Computed values

## hexagonal Sc3Pd2Zn3Ga [#174]
MACE-MPA-0 (machine-learned potential) results
remark: without LO-TO splitting
highest optical phonon frequency at Γ: 203 1/cm

## tetragonal W2B [#140], +4.5% uniaxial strain along [100]
HSE06 results
remark: without LO-TO splitting
highest optical phonon frequency at Γ: 592 1/cm

## tetragonal MgPa4O10 [#87]
r2SCAN results
remark: without LO-TO splitting
highest optical phonon frequency at Γ: 510 1/cm

## cubic ordered MgTe0.25Se0.75 [#221], +2% biaxial strain in the (111) plane
PET-OMat-S (machine-learned potential) results
remark: without LO-TO splitting
highest optical phonon frequency at Γ: 246 1/cm

## spinel MnIn2O4
r2SCAN+U results
remark: without LO-TO splitting
highest optical phonon frequency at Γ: 589 1/cm

## monoclinic Ra2LaBiO6 [#12]
PET-MAD-S 1.6 (machine-learned potential) results
remark: without LO-TO splitting
highest optical phonon frequency at Γ: 588 1/cm

## orthorhombic MoRh2Cu [#47]
HSE06 results
remark: without LO-TO splitting
highest optical phonon frequency at Γ: 234 1/cm

## orthorhombic Sc7Fe2Te2 [#44]
PET-OMat-S (machine-learned potential) results
remark: without LO-TO splitting
highest optical phonon frequency at Γ: 252 1/cm

## cubic MgLa3O [#221]
PET-OMAD-S (machine-learned potential) results
remark: without LO-TO splitting
highest optical phonon frequency at Γ: 246 1/cm

## hexagonal BaMgCu [#187]
HSE06 results
remark: without LO-TO splitting
highest optical phonon frequency at Γ: 191 1/cm

## trigonal Nb4CSb2P [#164]
HSE06 results
remark: without LO-TO splitting
highest optical phonon frequency at Γ: 569 1/cm

## β1-Cu3Al
PBEsol results
remark: without LO-TO splitting
highest optical phonon frequency at Γ: 298 1/cm

## orthorhombic MgSc3O [#63]
SevenNet-0 (machine-learned potential) results
remark: doubtful: it relaxed to a cell whose proportions differ from the given one's by over 8%; without LO-TO splitting
highest optical phonon frequency at Γ: 356 1/cm

## monoclinic CuMnGaS3 [#8]
r2SCAN results
remark: without LO-TO splitting
highest optical phonon frequency at Γ: 376 1/cm

## orthorhombic C3H20N4O10 [#42], at 4 GPa
PET-OMat-S+D3(BJ) (machine-learned potential) results
remark: without LO-TO splitting
highest optical phonon frequency at Γ: 3390 1/cm

## CsRbK2Cd4As4 [C2/m], -1.2% uniaxial strain along [001]
PBEsol results
remark: without LO-TO splitting
highest optical phonon frequency at Γ: 207 1/cm

## monoclinic Cs2UO2Br4 [#14]
r2SCAN+rVV10 results
remark: without LO-TO splitting
highest optical phonon frequency at Γ: 916 1/cm

## Sc2MnIr2NiAl2 [P-4m2]
r2SCAN results
remark: doubtful; without LO-TO splitting
highest optical phonon frequency at Γ: 335 1/cm

## rhombohedral MgZr(BO3)2 [#148]
r2SCAN results
remark: without LO-TO splitting
highest optical phonon frequency at Γ: 1236 1/cm

## cubic Sc5AgS8 [#216]
PBEsol results
remark: without LO-TO splitting
highest optical phonon frequency at Γ: 377 1/cm

## rhombohedral Ca3Sb2S4Te2 [#166], -0.75% biaxial strain in the (0001) plane
rVV10 results
remark: without LO-TO splitting
highest optical phonon frequency at Γ: 305 1/cm

## orthorhombic ordered MgS0.5Te0.5 [#31], at 1.5 GPa
PET-OMat-S (machine-learned potential) results
remark: without LO-TO splitting
highest optical phonon frequency at Γ: 339 1/cm

## orthorhombic InTaO4 [#65]
r2SCAN results
remark: has imaginary modes; without LO-TO splitting
highest optical phonon frequency at Γ: 812 1/cm
measured: InTaO4 (P2/c): highest zone-centre phonon 829 cm⁻¹ (powder, Raman scattering)

## orthorhombic InAl2B2N5 [#44], +1.5% uniaxial strain along [001]
r2SCAN results
remark: without LO-TO splitting
highest optical phonon frequency at Γ: 941 1/cm